First-principles data

compound	space group	system	theory	remark	maximum zone-center phonon frequency (no LO-TO splitting) [cm⁻¹]	experiment
Be	P63/mmc	at 5 GPa	DFT (PBEsol)	without LO-TO splitting	731	-
ZnAgSb	#216	-	DFT (PBEsol)	without LO-TO splitting	149	-
HgPtS$_{2}$	#12	-	r²SCAN+rVV10	without LO-TO splitting	368	-
AgCuAl	F-43m	-	revPBE	without LO-TO splitting	228	-
MgCN$_{2}$ (magnesium carbodiimide)	#166	-	r²SCAN+rVV10	without LO-TO splitting	2142	-
alpha-AgGaO2	R-3m	-	PET-OMAD-S (machine-learned potential)	without LO-TO splitting	640	highest zone-centre phonon 674 cm⁻¹ (3-layer polytype, powder, Raman)
3C-carborundum	#216	P = 2 GPa	DFT (PBE)	without LO-TO splitting	783	SiC (3C (zinc blende), F-43m) at ambient pressure: highest zone-centre phonon 797.5 cm⁻¹ (292 K, FTIR reflectance)
ZnGeN2	R-3m	-3.6% biaxial strain in the (0001) plane, other dimensions held	PET-MAD-S 1.6+D3(BJ) (machine-learned potential)	without LO-TO splitting	744	unstrained ZnGeN2 (Pna21): highest zone-centre phonon 785.9 cm⁻¹ (single crystal, polarized micro-Raman)
wurtzite ZnO	P63mc	-	DFT (PBEsol)	without LO-TO splitting	531	highest zone-centre phonon 551.7 cm⁻¹ (single crystal, 10 K, inelastic neutron scattering)
rock-salt titanium mononitride	#225	-	r2SCAN meta-GGA	without LO-TO splitting	526	-
AuCu3-type ScIn$_{3}$	-	-	DFT (PBEsol)	without LO-TO splitting	190	-
CsLuF$_{4}$	#14	-	r2SCAN meta-GGA	without LO-TO splitting	557	-
Cs2K7O3I3	P4/mmm	-	r²SCAN+rVV10	without LO-TO splitting	320	-
AuInSn	#129	-	DFT (PBEsol)	without LO-TO splitting	144	-
NaMgGe	#129	-	r2SCAN meta-GGA	without LO-TO splitting	283	-
NbRuSi	#216	-	DFT-LDA	without LO-TO splitting	272	-